First-principles data

We ran r2SCAN+U on CaTiF5 [C2/c] and found that its highest phonon frequency is 699 cm-1, its highest longitudinal phonon frequency at gamma is 699 cm-1, its mean phonon frequency is 272 cm-1, its Debye temperature of the mean phonon frequency is 522 K, its widest phonon gap is 0 cm-1 and its zero point energy is 50.6 meV/atom.
When Sr₂Nb₅O₉ [P4/mmm, #123] is calculated with r²SCAN (remark: has imaginary modes; may be too low, without LO-TO splitting), the highest phonon frequency is 745 cm-1.
When Rb2AgNbS4 [Fddd] is calculated with r2SCAN+rVV10, the highest phonon frequency is 447 cm-1, the highest longitudinal phonon frequency at gamma is 444 cm-1, the mean phonon frequency is 168 cm-1, the Debye temperature of the mean phonon frequency is 323 K, the widest phonon gap is 148 cm-1 and the zero point energy is 31.3 meV/atom.
When PbFe₂(AsO₄)₂(OH)₂ [C2/m, #12] is calculated with r2SCAN+U, the highest phonon frequency is 3489 cm-1, the highest longitudinal phonon frequency at gamma is 3489 cm-1, the mean phonon frequency is 524 cm-1, the Debye temperature of the mean phonon frequency is 1005 K, the widest phonon gap is 2420 cm-1 and the zero point energy is 97.4 meV/atom.
When SrCO3 [P21/m] is calculated with r²SCAN, the highest phonon frequency is 1556 cm-1, the highest longitudinal phonon frequency at gamma is 1556 cm-1, the mean phonon frequency is 520 cm-1, the Debye temperature of the mean phonon frequency is 998 K, the widest phonon gap is 374 cm-1 and the zero point energy is 96.7 meV/atom.
When C8H10K2N2Zn [C2/c] is calculated with r2SCAN+rVV10, the highest phonon frequency is 3532 cm-1, the highest longitudinal phonon frequency at gamma is 3532 cm-1, the mean phonon frequency is 949 cm-1, the Debye temperature of the mean phonon frequency is 1820 K, the widest phonon gap is 1346 cm-1 and the zero point energy is 176.4 meV/atom.
We ran r²SCAN on CuGeAsS [R3m, #160] (remark: may be too low, without LO-TO splitting) and found that its highest phonon frequency is 402 cm-1.
We ran r²SCAN on GaAlP₂ [R3m, #160] and found that its highest phonon frequency is 475 cm-1, its highest longitudinal phonon frequency at gamma is 475 cm-1, its mean phonon frequency is 280 cm-1, its Debye temperature of the mean phonon frequency is 537 K, its widest phonon gap is 0 cm-1 and its zero point energy is 52.0 meV/atom.
When CsICl2 [R-3m] is calculated with r2SCAN+rVV10, the highest phonon frequency is 294 cm-1, the highest longitudinal phonon frequency at gamma is 294 cm-1, the mean phonon frequency is 106 cm-1, the Debye temperature of the mean phonon frequency is 202 K, the widest phonon gap is 78 cm-1 and the zero point energy is 19.6 meV/atom.
When RbHSO₄ [P2₁/c, #14] is calculated with r²SCAN, the highest phonon frequency is 3021 cm-1, the highest longitudinal phonon frequency at gamma is 3021 cm-1, the mean phonon frequency is 619 cm-1, the Debye temperature of the mean phonon frequency is 1187 K, the widest phonon gap is 1550 cm-1 and the zero point energy is 115.1 meV/atom.
We ran r2SCAN+rVV10 on P₂S₇ [P2₁/c, #14] and found that its highest phonon frequency is 721 cm-1, its mean phonon frequency is 279 cm-1, its Debye temperature of the mean phonon frequency is 536 K, its widest phonon gap is 122 cm-1, its zero point energy is 51.9 meV/atom and its isochoric specific heat at 298 K is 0.651 J/(g K).
We ran r²SCAN on Sr₂Ti₇O₁₆ [R3̄, #148] and found that its highest phonon frequency is 799 cm-1, its mean phonon frequency is 378 cm-1, its Debye temperature of the mean phonon frequency is 725 K, its widest phonon gap is 15 cm-1, its zero point energy is 70.3 meV/atom and its isochoric specific heat at 298 K is 0.609 J/(g K).
When Rb2Pb3I8 [C2/m] is calculated with r2SCAN+rVV10, the highest phonon frequency is 125 cm-1, the highest longitudinal phonon frequency at gamma is 125 cm-1, the mean phonon frequency is 61 cm-1, the Debye temperature of the mean phonon frequency is 118 K, the widest phonon gap is 0 cm-1 and the zero point energy is 11.4 meV/atom.
When Cu₃MnSe₂S₂ [Cmm2, #35] is calculated with r²SCAN (remark: may be too low, without LO-TO splitting), the highest phonon frequency is 398 cm-1.
When α-SrCN₂ [Pnma, #62] is calculated with r²SCAN, the highest phonon frequency is 2160 cm-1, the highest longitudinal phonon frequency at gamma is 2160 cm-1, the mean phonon frequency is 516 cm-1, the Debye temperature of the mean phonon frequency is 990 K, the widest phonon gap is 718 cm-1 and the zero point energy is 96.0 meV/atom.
When BiGeSbO₆ [P3̄1c, #163] is calculated with r²SCAN, the highest phonon frequency is 713 cm-1, the mean phonon frequency is 372 cm-1, the Debye temperature of the mean phonon frequency is 714 K, the widest phonon gap is 0 cm-1, the zero point energy is 69.3 meV/atom and the isochoric specific heat at 298 K is 0.335 J/(g K).
We ran r²SCAN on BeZnGe₂As₄ [I4̄, #82] and found that its highest phonon frequency is 512 cm-1, its highest longitudinal phonon frequency at gamma is 512 cm-1, its mean phonon frequency is 218 cm-1, its Debye temperature of the mean phonon frequency is 418 K, its widest phonon gap is 190 cm-1 and its zero point energy is 40.5 meV/atom.
We ran r²SCAN on TmBi2O4Cl [P4/mmm] and found that its highest phonon frequency is 604 cm-1, its mean phonon frequency is 262 cm-1, its Debye temperature of the mean phonon frequency is 503 K, its widest phonon gap is 0 cm-1, its zero point energy is 48.8 meV/atom and its isochoric specific heat at 298 K is 0.247 J/(g K).
When BaZnAsF [P4/nmm, #129] is calculated with r²SCAN, the highest phonon frequency is 353 cm-1, the highest longitudinal phonon frequency at gamma is 353 cm-1, the mean phonon frequency is 149 cm-1, the Debye temperature of the mean phonon frequency is 286 K, the widest phonon gap is 0 cm-1 and the zero point energy is 27.8 meV/atom. Measurements on it find a Debye temperature of 292 K (polycrystal, calorimetric, T^3 term of the low-temperature specific heat).
When Ba₂O(SO₄) [C2/m, #12] is calculated with r²SCAN, the highest phonon frequency is 1193 cm-1, the highest longitudinal phonon frequency at gamma is 1193 cm-1, the mean phonon frequency is 385 cm-1, the Debye temperature of the mean phonon frequency is 739 K, the widest phonon gap is 351 cm-1 and the zero point energy is 71.7 meV/atom.
When BaSrNF [R3m, #160] is calculated with r²SCAN, the highest phonon frequency is 482 cm-1, the highest longitudinal phonon frequency at gamma is 481 cm-1, the mean phonon frequency is 178 cm-1, the Debye temperature of the mean phonon frequency is 341 K, the widest phonon gap is 0 cm-1 and the zero point energy is 33.1 meV/atom.
We ran r²SCAN on anhydrite (CaSO₄) [Cmcm, #63] and found that its highest phonon frequency is 1241 cm-1, its highest longitudinal phonon frequency at gamma is 1241 cm-1, its mean phonon frequency is 490 cm-1, its Debye temperature of the mean phonon frequency is 939 K, its widest phonon gap is 319 cm-1 and its zero point energy is 91.1 meV/atom.
When Na₃SbO₃ [I4̄3m, #217] is calculated with r²SCAN, the highest phonon frequency is 673 cm-1, the mean phonon frequency is 271 cm-1, the Debye temperature of the mean phonon frequency is 521 K, the widest phonon gap is 173 cm-1, the zero point energy is 50.5 meV/atom and the isochoric specific heat at 298 K is 0.620 J/(g K).